Computed values

| Crystal | Space group | Case | lab value | Method | Calculated band gap [eV] |
|---|---|---|---|---|---|
| Rb₂HfBr₄I₂ | C2/m, monoclinic | -1.2% uniaxial strain along [010] | - | HSE06 | 3.86 |
| SrVSbO₆ | P1, triclinic | - | - | HSE06 | 3.32 |
| Rh₂CuV | Fm-3m, cubic | on the lattice of Rh2CuPb | - | vdW-DF-cx | 0.00 |
| CaH₄O₂BrCl | Cm, monoclinic | - | - | HSE06 | 6.11 |
| Ti₄Nb₄Ir | I4/mmm, tetragonal | - | - | HSE06 | 0.00 |
| FeRhIr | I4mm, tetragonal | - | - | HSE06 | 0.00 |
| Sr2CdPBi | P21/m | - | - | HISS | 0.75 |
| alpha-beryllium oxide | - | - | band gap 10.6 eV (wurtzite) | HSE06 | 9.64 |
| CaMnRuSi₂ | I-4m2, tetragonal | spins 120° spiral | - | PBEsol | 0.00 |
| ordered Ba₂Sn₀.₇₅Ge₀.₂₅P₂ | P1, triclinic | -1.6% biaxial strain in the (001) plane | - | HSEsol | 0.76 |
| Ba₂ScO₄ | I4/mmm, tetragonal | - | - | r²SCAN | 0.00 |
| ZnIr₂S₄ | Fd-3m, cubic | - | - | HSE06 | 2.13 |